DFT results

lithium tantalum oxide Li5TaO5 in C2/c, #15 by r2SCAN -> static relative permittivity 9.6
In2Al5P3As4 in R3m, #160, external pressure of 1 GPa by SCAN -> calculated electronic band gap 1.07 eV
Ba2UCuO6 in I4/m, (100) surface, 5.7 Å film by r2SCAN -> surface energy 0.93 J/m²
Sc2GeS4 in Pnma, #62 by HSE06 with spin–orbit coupling -> number density of carriers of each sign without doping at 900 K 9.5e+14 cm⁻³
Li6MgH8 in Fm-3m by HSE06 -> calculated electronic band gap 4.73 eV
strontium nickel oxide Sr9Ni7O21 in R-3c, #167 by r²SCAN+U -> ΔH_f -2.07 eV/atom
magnesium gold antimonide MgAu5Sb in P4/mmm, #123 by r2SCAN -> Au 5d partial density of states at the Fermi level per eV per Au atom 0.11, Sb 5s partial density of states at the Fermi level per eV per Sb atom 0.061, Sb 5p partial density of states at the Fermi level per eV per Sb atom 0.74
Sc8PTe3S3 in R-3m by r2SCAN -> electric field gradient (EFG) V_zz at phosphorus nuclei -0.33 ×10²¹ V/m², EFG asymmetry parameter η at the P site 0.00, electric field gradient (EFG) V_zz at tellurium nuclei 6.12 ×10²¹ V/m², EFG asymmetry parameter η at the Te site 0.91, electric field gradient (EFG) V_zz at sulfur nuclei -0.79 ×10²¹ V/m², EFG asymmetry parameter η at the S site 0.62
KTaO3 in R-3 by r2SCAN -> frequency of the lowest Γ-point optical mode (negative values denote imaginary frequencies) 96.98 1/cm, directionally averaged lattice thermal conductivity κ_L at 300 K 4.476 W/m·K, lattice thermal conductivity perpendicular to the c axis at 300 K 5.626 W/m·K, c-axis phonon thermal conductivity κ_ph at T = 300 K 2.175 W/m·K, isotopically pure lattice thermal conductivity κ_pure at 300 K, averaged over x, y and z 4.482 W/m·K; vs measured: KTaO3 (Pm-3m): thermal conductivity 13.1 W/(m K) (300 K)
SiHTe in C2/m, #12 by r²SCAN+rVV10 -> centroid of the occupied Te 5p PDOS (E_VBM = 0) -2.18 eV
4H-SiC in P63mc, Al on Si's site next to Si on C's site by r2SCAN (remark: Al_Si–Si_C(+4) may not be converged) -> metastable ε(4+/3+) − E_v -0.04 eV
rubidium magnesium thallium fluoride RbMgTlF4 in I4mm, #107 by SCAN+rVV10 -> calculated smallest valence-to-conduction band gap at the same k-point 4.558 eV